Re
Atomic electron affinity: 0.060 eV

Os
Atomic electron affinity: 1.08 eV

Ir
Atomic electron affinity: 1.56 eV

Pt
Atomic electron affinity: 2.13 eV

Au
Atomic electron affinity: 2.31 eV

Hg
Atomic electron affinity: no stable anion